{"compound": "ordered CuAlTe₀.₅S₁.₅", "space_group": "C2", "system": "magnesium dopant on an aluminum site", "method": "HSE06", "(0/−) CTL above the VBM [eV]": 0.11, "(0/−) CTL below the CBM [eV]": 2.27}
{"compound": "AuCoZr", "space_group": "Cmcm", "method": "r2SCAN", "size of the spin moment per cobalt atom with spin-orbit interaction included [μ_B]": 1.30}
{"compound": "TaLaBa₂O₆", "space_group": "P2₁/c", "system": "interstitial hydrogen atom", "method": "r²SCAN with HSE06 band edges", "(+/−) CTL above the VBM [eV]": 3.83, "(+/−) CTL below the CBM [eV]": 1.27}
{"compound": "ordered Cd₀.₇₅Zn₀.₂₅S", "space_group": "P-43m", "method": "r2SCAN", "remark": "signs depend on the cell's orientation", "electronic part of the linear electro-optic coefficient r41 [pm/V]": -1.90}
{"compound": "Au₂Cu₈Pt", "space_group": "Immm", "method": "r2SCAN", "plasma energy [eV]": 6.20, "Fermi velocity v_F (rms) [×10⁵ m/s]": 8.02, "interconnect figure of merit ρλ [×10⁻¹⁶ Ω m²]": 10.9, "minimum plasma energy ħω_p [eV]": 5.87, "largest principal value of ω_p [eV]": 6.42, "figure of merit ρλ along the optimal transport axis [×10⁻¹⁶ Ω m²]": 9.94}
{"compound": "2H-AlN", "method": "r2SCAN", "bulk elastic modulus [GPa]": 212, "expt.": "bulk modulus 210.4 GPa (wurtzite, derived from measured elastic constants)"}
{"compound": "Sb₂S₃", "space_group": "C2/m", "method": "r²SCAN+rVV10", "avg. Bader vol. (Sb) [Å³]": 22.0, "avg. Bader vol. (S) [Å³]": 27.8}
{"compound": "IrHoGe", "space_group": "Pnma", "method": "r2SCAN", "elastic modulus c44 [GPa]": 91.7, "elastic modulus c55 [GPa]": 75.1, "elastic modulus c66 [GPa]": 76.3}
{"compound": "Cr₃Tl₂Se₆", "space_group": "C2/m", "method": "r2SCAN", "plasma energy [eV]": 1.84, "Fermi velocity v_F (rms) [×10⁵ m/s]": 3.21, "interconnect figure of merit ρλ [×10⁻¹⁶ Ω m²]": 55.7, "minimum plasma energy ħω_p [eV]": 1.69, "largest principal value of ω_p [eV]": 1.96, "figure of merit ρλ along the optimal transport axis [×10⁻¹⁶ Ω m²]": 49.1}
{"compound": "Zr6InBi", "space_group": "Amm2", "method": "r2SCAN", "bulk resistivity times mean free path along the axis where the product is largest [×10⁻¹⁶ Ω m²]": 29.9}
{"compound": "ordered AlAs₀.₄Sb₀.₆(010) surface", "space_group": "Cm", "system": "4.2 Å slab", "method": "rev-vdW-DF2", "surface ionisation energy [eV]": 5.50}
{"compound": "Cu₃Ni₂Hf₂", "space_group": "C2/m", "method": "r2SCAN", "ΔE_f [eV per atom]": -0.28}
{"compound": "ordered MgSe₀.₈Te₀.₂", "space_group": "R3m", "method": "PET-OMat-S (machine-learned potential)", "frequency of the lowest Γ-point optical mode (negative values denote imaginary frequencies) [cm-1]": 29.28}
{"compound": "TiY₂SrN₄", "space_group": "Cmcm", "method": "r²SCAN shifted to the HSE06 gap", "a-axis refractive index at 589 nm": 2.70, "refractive index for 589 nm light polarised parallel to the b-axis": 2.70, "n (E ∥ c, λ = 589 nm)": 2.77}
{"compound": "SnAl₂O₄", "space_group": "Ama2", "system": "CB electrons", "method": "r²SCAN+SOC", "thermoelectric power at 600 K and a carrier density of 1e+18 cm⁻³ [μV/K]": -677, "thermoelectric power at 600 K and a carrier density of 1e+19 cm⁻³ [μV/K]": -479, "thermoelectric power at 600 K and a carrier density of 1e+20 cm⁻³ [μV/K]": -284, "thermoelectric power at 600 K and a carrier density of 1e+21 cm⁻³ [μV/K]": -106}
{"compound": "GaSeS", "space_group": "P-1", "method": "LDA", "remark": "doubtful: it includes the strain energy of another functional's geometry", "ΔE_f [eV per atom]": -0.48}
{"compound": "CuGa3As2Se2", "space_group": "P-4m2", "method": "r²SCAN+D4", "volume [Å^3/atom]": 22.0}
{"compound": "Zn₂Sr₂O₂TeSe", "space_group": "P3m1", "system": "p-type carriers", "method": "HSE06+SOC", "(S²σ/τ)_max at T = 300 K [×10¹⁰ W/(m K² s)]": 4.4, "(S²σ/τ)_max at T = 600 K [×10¹⁰ W/(m K² s)]": 7.6, "(S²σ/τ)_max at T = 900 K [×10¹⁰ W/(m K² s)]": 10}
{"compound": "AgAuCl₆", "space_group": "R-3", "method": "r2SCAN", "frequency of the lowest Γ-point optical mode (negative values denote imaginary frequencies) [cm-1]": 71.93}
{"compound": "Al₄Ni₃Ru", "space_group": "P4/mmm", "method": "r2SCAN", "frequency of the lowest Γ-point optical mode (negative values denote imaginary frequencies) [cm-1]": 112.8}
{"compound": "CuNpCsS₃", "space_group": "Cmcm", "system": "uniaxial strain ε = +1% along [010]", "method": "PBEsol", "volume [Å^3/atom]": 25.1, "expt.": "unstrained CuNpCsS3 (Cmcm): volume 25.55 Å³/atom (100 K, diffraction)"}
{"compound": "InS", "space_group": "P-6m2", "method": "r²SCAN+rVV10", "elastic modulus c11 [GPa]": 82.2, "elastic modulus c12 [GPa]": 29.6, "elastic modulus c13 [GPa]": 13.7, "elastic modulus c33 [GPa]": 34.2, "elastic modulus c44 [GPa]": 11.0}
{"compound": "α-Al₂O₃", "space_group": "R-3c", "system": "germanium-carbon pair (Ge_Al–C_Al)", "method": "HSE06", "remark": "C_Al–Ge_Al(-2) has rearranged away from the named sites; the host may rearrange around C_Al–Ge_Al(-2)", "total magnetic moment in charge state -2 [μ_B]": 0}
{"compound": "CsBr2", "space_group": "I4/mmm", "method": "HSE06", "lattice parameter a [Å]": 5.059, "c-axis length [Å]": 22.75, "mass density [g/cm^3]": 3.340, "average nearest-neighbor distance ⟨d_NN⟩ [Å]": 3.009, "shortest interatomic distance d_min [Å]": 2.406}
{"compound": "PdLiKF₆", "space_group": "P312", "system": "using the RbLiPdF₆ cell parameters", "method": "r2SCAN", "static k value": 5.4}
{"compound": "ordered Li₀.₅Na₀.₅AlS₂", "space_group": "I-4", "method": "evGW@r²SCAN", "theoretical energy gap [eV]": 6.29}
{"compound": "H₄NiO₂F₂", "space_group": "C2/m", "method": "PBE0-1/3", "net spin moment [μB/atom]": 0.22}
{"compound": "TaAgRb₂S₄", "space_group": "Fddd", "system": "CB electrons", "method": "r²SCAN+SOC", "thermoelectric power at 600 K and a carrier density of 1e+18 cm⁻³ [μV/K]": -755, "thermoelectric power at 600 K and a carrier density of 1e+19 cm⁻³ [μV/K]": -557, "thermoelectric power at 600 K and a carrier density of 1e+20 cm⁻³ [μV/K]": -358, "thermoelectric power at 600 K and a carrier density of 1e+21 cm⁻³ [μV/K]": -160}
{"compound": "Bi₂ScNaO₆", "space_group": "R3", "system": "+3% biaxial strain parallel to (0001), zero out-of-plane strain", "method": "N12", "remark": "doubtful", "ε_∞ (isotropic average)": 6.864, "isotropically averaged refractive index n(λ → ∞)": 2.620}
{"compound": "wolframite-type MoMnO₄", "method": "r²SCAN+SOC", "magnetocrystalline anisotropy constant [MJ/m³]": 0.016, "magnetocrystalline anisotropy (MCA) [meV per magnetic atom]": 0.0067}
{"compound": "YF₃(010) (Pnma) covered by Ni₃Se₂(10-11) (R32)", "method": "r²SCAN+rVV10 with HSE06 band edges", "remark": "this method failed a lab check: a barrier's change between two metals on one substrate", "n-type Schottky barrier height [eV]": 3.69, "p-type Schottky barrier height [eV]": 6.63}
{"compound": "NbLi₃O₄", "space_group": "P2/c", "system": "interstitial hydrogen atom", "method": "r²SCAN with HSE06 band edges", "remark": "further charges may be stable", "(+/−) CTL above the VBM [eV]": 4.59, "(+/−) CTL below the CBM [eV]": 0.89}